Computed values

crystal; symmetry; case; method; remark; formation energy [eV per atom]; measured
PtAu2Al6; P-3m1; -; r²SCAN; -; -0.65; -
tetragonal TiAgNiAl; P4mm, no. 99; -; GGA-PBEsol; -; -0.31; -
orthorhombic BaIrIn₂; Cmcm, no. 63; -; GGA-PBE; -; -0.38; -
monoclinic Ba₄Ti₃SnO₁₂; Cm, no. 8; spin polarisation off; r2SCAN+rVV10; -; -3.25; -
tetragonal TiAuCd₆; P4/nmm, no. 129; -; r2SCAN+rVV10; -; -0.10; -
YAlO3; R-3c; -; r²SCAN; doubtful: it includes the strain energy of another functional's geometry; -3.68; YAlO3 (perovskite, Pnma): formation enthalpy -1813.4 kJ/mol (298 K)
padmaite (BiPdSe); -; -; r²SCAN; -; -0.41; -
rhombohedral NaNCO; R3m, no. 160; -; GGA-PBEsol; -; -0.97; formation enthalpy -1.05 eV/atom (298.15 K, critically evaluated thermochemical data)
tetragonal Cs₄AuSbCl₁₀; P4/mmm, no. 123; -; r2SCAN+rVV10; -; -1.64; -
Zn2(NH2)F3; C2; -; r2SCAN+rVV10; -; -1.61; -
orthorhombic Ta₄Nb₂As₃; Amm2, no. 38; -; GGA-PBE; -; -0.38; -
tetragonal BaOs₂As₂; I4/mmm, no. 139; -; GGA-PBEsol; -; -0.36; -
rhombohedral LuZnGaO₄; R3m, no. 160; -; r²SCAN; -; -2.58; -
WAl12; Im-3; -; r²SCAN; -; -0.07; -
trigonal RuAgPt₂; P3m1, no. 156; -; r²SCAN; -; 0.17; -
monoclinic ordered GeS₀.₅Se₀.₅; P2₁/m, no. 11; -; LAK; doubtful: it includes the strain energy of another functional's geometry; -0.16; -
rhombohedral ordered AgBr₀.₅Cl₀.₅; R3̄m, no. 166; -; vdW-DF-cx; -; -0.38; -
rock-salt HgTe; Fm-3m; -; r2SCAN+rVV10; -; -0.07; HgTe (F-43m): formation enthalpy -7.6 kcal/mol (298 K)
wurtzite magnesium oxide; P6₃mc, no. 186; -; r²SCAN; -; -2.86; MgO (Fm-3m): formation enthalpy -602 kJ/mol (298 K)
tetragonal Cs₃VF₆; I4/m, no. 87; -; r2SCAN+rVV10; -; -3.22; -
trigonal B₂NP; P3m1, no. 156; -; GGA-PBEsol; -; -0.34; -
orthorhombic CaIrAl; Cmcm, no. 63; -; r²SCAN; -; -0.72; -
TiHfC2; P4/mmm; -; GGA-PBEsol; -; -0.91; -
NaZn13-type BaCu₁₃; -; -; r²SCAN; -; -0.01; -